Within DFT-r2SCAN, the Ca-La-Rh-Ga compound CaLa₂Rh₄Ga₃ (space group P-4m2, tetragonal) is found to have a 5d orbital population per La atom (occupied states) of 1.9, a centroid of the occupied La 5d PDOS (EF = 0) of -2.59 eV, a 4f orbital population per La atom (occupied states) of 0.2, a centroid of the occupied La 4f PDOS (EF = 0) of -1.82 eV, a 4d orbital population per Rh atom (occupied states) of 8.5 and a centroid of the occupied Rh 4d PDOS (EF = 0) of -2.36 eV. the iron scandium iridium oxide FeScIrO₆ (space group P-31c, trigonal) was studied in r2SCAN+U shifted to the HSE06 gap, where its n∞ equals 3.03, its ion-clamped dielectric constant equals 9.17, its real refractive index (589 nm) equals 4.25, its long-wavelength refractive-index anisotropy equals 0.025, its birefringence value (Δn) at λ = 589 nm equals 0.475 and its photon energy at which the direct absorption coefficient reaches 1 μm⁻¹ equals 1.55 eV. Sn₄AsSe₃ (space group I4/mmm, tetragonal) was studied in r2SCAN+rVV10, where its centroid of the occupied As 4p PDOS (EF = 0) equals -3.06 eV, its 4p orbital population per Se atom (occupied states) equals 4.5 and its centroid of the occupied Se 4p PDOS (EF = 0) equals -3.52 eV. Within RPA@r2SCAN, NiAs-type PtSn (space group P6₃/mmc, hexagonal) is found to have a heat of formation of -0.62 eV/atom. Experimentally, it has a formation enthalpy of -117.2 kJ/mol, or -0.6071 eV/atom (298 K, direct calorimetry). Within DFT-PBEsol, the Pd-In compound PdIn₂ (space group Fm-3m, cubic) is found to have a heat of formation of -0.41 eV/atom. the La-Ga-Al compound LaGa₂Al₂ (space group I4/mmm, tetragonal) was studied in DFT-r2SCAN, where its 4p orbital population per Ga atom (occupied states) equals 2.2, its centroid of the occupied Ga 4p PDOS (EF = 0) equals -3.32 eV, its 3p orbital population per Al atom (occupied states) equals 1.9 and its centroid of the occupied Al 3p PDOS (EF = 0) equals -4.04 eV. Within DFT-r2SCAN, the Sc-Ti-Ru-Rh compound ScTiRuRh (space group P4mm, tetragonal) is found to have a plasma frequency ωp of 2.98 eV, a Fermi velocity vF (rms) of 4.64 ×10⁵ m/s, a product of electrical resistivity ρ and carrier mean free path λ of 27.6 ×10⁻¹⁶ Ω m², a smallest principal plasma frequency of 2.71 eV, a highest plasma frequency ωp in any direction of 3.10 eV and a resistivity–mean free path product along the best axis of 25.0 ×10⁻¹⁶ Ω m². Within DFT-HSE06, Hᵢ in pentafluorophenylsilver (space group Cmcm, orthorhombic) is found to have a trap level Et − Ev (0/+) of 0.22 eV, a trap depth Ec − Et (0/+) of 3.77 eV, a trap level Et − Ev (−/0) of 2.61 eV and a trap depth Ec − Et (−/0) of 1.38 eV. Within DFT-r2SCAN, Heᵢ in thorium ruthenium phosphide Th₂Ru₁₂P₇ (space group P-6, hexagonal) (remark: in a cell of 42 atoms) is found to have a binding energy (BE) of one additional He atom of -3.23 eV and a ΔV on adding one He atom of 5.3 Å^3. Within DFT-r2SCAN, Ni₃In₂S₂ shandite is found to have a theoretical Eg of 0.00 eV. Within DFT-r2SCAN, the Sc-Zr-Zn-Ga compound ScZrZn₂Ga₂ (space group P-3m1, trigonal) is found to have a Zr quadrupolar coupling constant CQ (absolute value) of 35.0 MHz, a highest nuclear quadrupole resonance frequency of zirconium of 10.5 MHz, an EFG tensor eigenvalue Vzz for Zn of 4.65 ×10²¹ V/m², a Zn-site field-gradient asymmetry parameter of 0.00, a Zn quadrupolar coupling constant CQ (absolute value) of 13.7 MHz and a highest nuclear quadrupole resonance frequency of zinc of 4.11 MHz. A zinc-on-potassium antisite defect in K4ZnAs2 (space group R-3m, #166) (Wyckoff 6c, x = 0, y = 0, z = 0.38, in the chemical potential limit that most favors the defect) was studied in r2SCAN+rVV10 with HSE06 band edges (remark: further charges may be stable), where its formation energy E_f of the defect with charge -1 for a Fermi level at the top of the valence band equals 3.10 eV. Within r2SCAN+U shifted to the HSE06 gap, Fr₃VCl₆·4H₂O (space group Immm, orthorhombic) is found to have a RI at 589 nm (along a) of 1.59, a n (E ∥ b, λ = 589 nm) of 1.63 and a RI at 589 nm (along c) of 1.58. the Au-Mn-Al compound Au₂MnAl (space group Fm-3m, cubic) was studied in DFT-r2SCAN, where its reflectivity at 450 nm equals 51 %, its reflectivity at 550 nm equals 52 %, its reflectivity at 633 nm equals 60 % and its reflectivity at 650 nm equals 64 %. Within DFT-r2SCAN, Sr2Zn2Sb2O (space group P63/mmc) is found to have a Sr phonon band center of 107 cm^-1, a Zn phonon band center of 150 cm^-1, a Sb phonon band center of 114 cm^-1 and an O phonon band center of 318 cm^-1. the silver tin selenide Ag₅Sn₂Se₇ (space group C2, monoclinic) was studied in r2SCAN+rVV10, where its average partial charge on silver by Bader partitioning equals 0.34 e, its average partial charge on tin by Bader partitioning equals 1.25 e and its average partial charge on selenium by Bader partitioning equals -0.60 e. Within DFT-r2SCAN, CsH₃P₂O₆ (space group P-1, triclinic) is found to have a DOS effective mass md* of the conduction band of 1.6 mₑ, an electron effective density of states (Nc) at 300 K of 4.9e+19 per cm³, an energy of the next conduction band above the lowest one of 0.09 eV, a mh of 21 mₑ, a valence-band density-of-states effective mass of 16 mₑ and an effective density of states in the valence band at 300 K of 1.5e+21 per cm³. Y2RhGe (space group P21/m) was studied in DFT-r2SCAN, where its optical dielectric constant (real part, 633 nm) equals -1.4 and its ε2 at 633 nm equals 17. Within HSEsol, the (010) face of Fe-Pd compound Fe₂Pd₇ (space group Fmmm, orthorhombic) (11.3 Å film) (remark: doubtful: it includes the strain energy of another functional's geometry) is found to have an E_surf of 1.60 J m⁻². Within DFT-r2SCAN, aeschynite-type calcium metatantalate is found to have a C44 of 72.1 GPa, a C55 of 90.8 GPa and a C66 of 65.2 GPa. Within r2SCAN + SOC, CsGeSbTe₃ (space group P2₁/m, monoclinic) is found to have a magnitude of the valence-band spin splitting of 0.00 meV, a valence-band spin-splitting constant of 0.00 eV Å, a conduction-band spin splitting Δc of 0.00 meV and a conduction-band spin-splitting coefficient α of 0.00 eV Å. Within GFN1-xTB (tight binding), CSi₃ (space group P-6m2, hexagonal) (+2.25% biaxial strain in the (0001) plane) is found to have a V/N of 16.9 Å³ per atom. Within r2SCAN+rVV10, BeBrCl (space group Ima2) is found to have a conduction-band effective mass along a of 0.53 mₑ, an electron effective mass along c of 0.61 mₑ and an electron effective mass along b of 0.74 mₑ. Within PBEsol+D3(BJ), beryllium (space group P6₃/mmc, hexagonal) (+3.6% shear strain between [0001] and [11-20]) is found to have a theoretical Eg of 0.00 eV. When unstrained Be (P63/mmc) is measured, the band gap is 0 eV (a metal, no gap).